| crystal | space group | system | theory | remark | mean atomic volume [Å³/atom] | experimental value |
|---|---|---|---|---|---|---|
| NbMoMnB2 | P4/mbm | - | DFT-r2SCAN | - | 11 | - |
| LiPrSn | P63mc | - | DFT-r2SCAN | - | 26 | - |
| Ba2BiTaO6 | C2/m | -4.5% uniaxial strain along [010] | PET-OMat-S+D3(BJ) (machine-learned potential) | - | 16 | - |
| CaFeAgP | P4/nmm | - | DFT-r2SCAN | - | 19 | - |
| 2H-MoTe2 | P63/mmc | at 2 GPa | r2SCAN+rVV10 | - | 25 | MoTe2 (P63/mmc) at ambient pressure: volume 24.96 Å³/atom (diffraction) |
| Co3NiSn2 | P3 | - | DFT-r2SCAN | - | 15 | - |
| Lu3MnFeSb3O14 | R-3m | - | DFT-r2SCAN | not the ground state | 12 | - |
| MgZrRuRh | P-43m | - | PET-MAD-S 1.6 (machine-learned potential) | - | 16 | - |
| Ru6AgCu | C2/m | - | DFT-HSE06 | - | 14 | - |
| Mo2SSe3 | Cm | at 1.5 GPa | r2SCAN+rVV10 | - | 20 | - |
| CdYSn2 | P4/mmm | - | r2SCAN-L | - | 25 | - |
| Fe5Se4 | I4/m | - | DFT-r2SCAN | - | 17 | - |
| Ta10VMo | I4/mmm | - | SOGGA | - | 17 | - |
| V5Al4 | I4/mmm | +1% isotropic strain within the (110) plane | DFT-r2SCAN | - | 14 | - |
| Li2NpZrO6 | R3 | - | DFT-r2SCAN | - | 12 | - |
| CrRu4Al3 | P4/mmm | - | DFT-r2SCAN | - | 13 | - |